Computed values

compound & space group & case & theory & result & observed \\
\hline
InGa3 & P63/mmc & - & r2SCAN & Drude plasma frequency 10.17 eV; RMS Fermi velocity 14.3 ×10⁵ m/s; ρ$_{0λ}$ product 7.02 ×10⁻¹⁶ Ω m²; lowest plasma frequency ω$_{p}$ 9.44 eV; largest principal plasma frequency 11.48 eV; ρ × λ (best axis) 5.60 ×10⁻¹⁶ Ω m² & - \\
diamond cubic Si & Fd-3m & As on Si's site next to Pt on Si's site & r2SCAN & (0/+) CTL above the VBM 0.39 eV; (-/0) CTL above the VBM 0.81 eV & - \\
CsMnS$_{2}$ & C2/c & - & r2SCAN+rVV10 & E$_{form}$ -1.19 eV atom⁻¹ & - \\
YZrPd6 & P63/mmc & - & r2SCAN & ρ(300 K) for 8 nm × 8 nm wire (r2SCAN, SOC-corrected where applicable) 31.2 uOhm cm; Drude relaxation time at 300 K 53.9 fs; Ziman resistivity ρ$_{e}$-ph at T = 77 K (r²SCAN plus SOC correction, if any) 0.92 uOhm cm; ħω_p (r²SCAN) 3.96 eV; (1/ρ)(dρ/dT) of the phonon-limited resistivity at 300 K in r2SCAN with any SOC correction 0.359 % per K; resistivity anisotropy ρ$_{max}$/ρ$_{min}$ (r2SCAN, with any spin-orbit correction) 1.36 & - \\
La$_{8}$CuAu$_{2}$ & C2/m & - & r2SCAN & ratio of absorption cross-section to particle volume for a small sphere suspended in water at wavelengths of 400 to 700 nm 19 μm²/μm³; ratio of absorption cross-section to particle volume for a small sphere suspended in water at wavelengths of 700 to 1350 nm 3.9 μm²/μm³ & - \\
Rh$_{2}$HfAl & P4/mmm & - & r2SCAN & reflectivity (450 nm) 38 %; reflectivity (550 nm) 38 %; reflectivity (633 nm) 50 %; reflectivity (650 nm) 51 % & - \\
YAgO & Cmce & - & r2SCAN & 4d-projected electron count per Ag site in the occupied bands 9.8; Ag 4d-band center vs. E$_{F}$ (occupied states) -5.01 eV; 4d-projected electron count per Y site in the occupied bands 1.4; Y 4d-band center vs. E$_{F}$ (occupied states) -4.98 eV; 2p-projected electron count per O site in the occupied bands 4.9; O 2p-band center vs. E$_{F}$ (occupied states) -5.52 eV & - \\
Li$_{8}$N$_{2}$Se & I4$_{1}$md & nitrogen vacancy & r2SCAN with HSE06 band edges & zero-phonon energy for electron capture at a centre of charge +2 1.76 eV; lattice relaxation energy for electron capture by the +2 charge state 0.69 eV; mean phonon energy of the q → q − 1 electron-capture transition with q = +2 58 meV; HR factor S, lower limit (e⁻ capture, charge state +2) 11.9; classical barrier for electron capture by multiphonon emission at a center of charge +2 0.42 eV; PL band maximum ħω_max for radiative capture of a CBM electron in charge state +2 1.07 eV & - \\
In$_{2}$AsSb & I-42d & (110) slab, 11.2 Å thick & PBEsol & surface IP 4.70 eV & - \\
double perovskite Sr$_{2}$InSbO$_{6}$ & - & neutral indium vacancy, 40-atom host supercell & PBE0 & calculated largest spacing between adjacent energy levels near the Fermi level 2.444 eV; calculated energy separation between the highest filled and lowest empty states 0.864 eV; total spin moment per cell 3 μ_B; maximum local spin moment 0.578 μ_B & undoped Sr2InSbO6 (P21/c): band gap 4.2 eV (powder, diffuse reflectance) \\
Ca$_{2}$MnPd$_{3}$Ge$_{4}$ & P-4m2 & - & r2SCAN & Mn atomic magnetic moment μ(Mn) 3.71 μ_B & - \\
PtSi contact to Si(001), with segregated Er & - & - & r2SCAN & γ$_{int}$ 0.24 J m-2 & - \\